[PET-OMat-S (machine-learned potential)] W2VN3 (P-6m2) (remark: without LO-TO splitting): ω_max(Γ) = 552 cm⁻¹
[DFT-r2SCAN] K2AgBi (Cmcm): density = 4.58 g/cc, E_hull (compound itself excluded from the hull) = -25 meV atom⁻¹, atomisation energy per atom = 2.14 eV/atom
[DFT-r2SCAN] La6NiZnSn (Immm): total magnetic moment per atom = 0.00 Bohr magnetons per atom
[r²SCAN+rVV10] BeGaReO6 (P21212): total magnetic moment per atom = 0.00 Bohr magnetons per atom
[DFT-r2SCAN] Na4WO5 (I4): density = 4.79 g/cc, E_hull (compound itself excluded from the hull) = 28 meV atom⁻¹
[DFT-r2SCAN] Co2MnSn (Fm-3m): density = 9.19 g/cc, atomisation energy per atom = 4.12 eV/atom, total density of states (TDOS) at EF = 0.38 per eV per atom
[DFT-PBEsol] AlBNP (P3m1): calculated smallest valence-to-conduction band gap at the same k-point = 1.257 eV
[DFT-r2SCAN] NaLi3SiO4 (I41/a): density = 2.49 g/cc, E_hull (compound itself excluded from the hull) = -29 meV atom⁻¹, atomisation energy per atom = 4.94 eV/atom
[DFT-PBE] TaOsB (Pmma): density = 16.99 g/cc, E_hull (compound itself excluded from the hull) = 8 meV atom⁻¹, atomisation energy per atom = 8.14 eV/atom, total density of states (TDOS) at EF = 0.43 per eV per atom
[DFT-r2SCAN] smithsonite (ZnCO3): bulk modulus B0 = 136 GPa [measured: bulk modulus 124 GPa (compression equation of state)]
[PBE+D3(BJ)] Li2AuGe (F-43m): lowest q = 0 optical phonon frequency ν_opt (minus sign if imaginary) = 137.2 cm⁻¹
[PBEsol+DMFT at 600 K with a fixed double counting, paramagnetic] L10 FePd (P4/mmm), double counting: fixed, kelvin: 600: energy gap from paramagnetic DMFT = 0.0 eV, DMFT long-time local moment along one axis in the paramagnetic state, maximum over sites = 2.8 Bohr magnetons, highest DMFT-calculated instantaneous local moment along the quantization axis = 2.93 Bohr magnetons
[rev-vdW-DF2] Lu(NO2)Cl2 (Amm2): formation energy from the elements = -1.59 eV/atom
[r²SCAN+D4] AuCl (Cmcm): calculated bandgap = 2.67 eV
[DFT-HSE06] RbY2F7 (Cmmm): calculated bandgap = 8.77 eV
[DFT-PBE] LiAlO2 (P63mc): formation energy from the elements = -2.68 eV/atom [measured: LiAlO2 (γ, P41212): formation enthalpy -1188.7 kJ/mol, or -3.0799 eV/atom (298.15 K, solution calorimetry)]
[r²SCAN+rVV10] WSeS (Pnma): density = 8.24 g/cc, atomisation energy per atom = 5.48 eV/atom
[revPBE] rock-salt SrSe, -1.6% strain applied along the [110] axis: average volume per atom = 32.0 Å3/atom [measured: unstrained SrSe (Fm-3m): volume 30.23 Å³/atom (diffraction)]
[AM05] CdSe (P63/mmc): N(E) within ~0.2 eV of EF = 0.064 states/eV per atom
[DFT-r2SCAN] KNaTlPO4 (P21/m): total magnetic moment per atom = 0.00 Bohr magnetons per atom
[DFT-HSE06] Cu2SiSe2S (Cc): calculated bandgap = 1.84 eV
[DFT-r2SCAN] CaZn2As2 (P-3m1) (remark: without LO-TO splitting): ω_max(Γ) = 217 cm⁻¹
[r²SCAN+rVV10] CsKSn2 (C2/c): total magnetic moment per atom = 0.00 Bohr magnetons per atom
[DFT-PBEsol] Pt2Au2CdGe (P-6m2), under 4.5 GPa: calculated bandgap = 0.00 eV
[r²SCAN+rVV10] PbPd(CN)4 (P2/c) (remark: without LO-TO splitting): ω_max(Γ) = 2226 cm⁻¹
[DFT-PBE] Fe2O3 (P3121): total magnetic moment per atom = 0.00 Bohr magnetons per atom [measured: Fe2O3 (maghemite): saturation moment per atom 0.472 μB (powder)]
[r²SCAN+D4] LuHS (P-6m2): average volume per atom = 13.8 Å3/atom
[r²SCAN, at 0 K, by one route] MoO3·H2O (P21): spontaneous polarization = 35.4 μC/cm2
[r²SCAN+D4] (NO2)BrF6 (P1): density = 2.84 g/cc, E_hull (compound itself excluded from the hull) = -3 meV atom⁻¹
[DFT (LDA)] 2H-LiNbS2 (P63/mmc), -1.5% [0001] uniaxial strain, lateral dimensions fixed: calculated bandgap = 0.63 eV
[MACE-MPA-0+D3(BJ) (machine-learned potential)] MgPbO2 (P4mm), 2D sheet, number of layers: 1: cleaving energy = 0.51 J m-2
[PBE0@PBE] W3MoO12 (P4), -2% uniaxial strain along [001]: calculated smallest valence-to-conduction band gap at the same k-point = 2.910 eV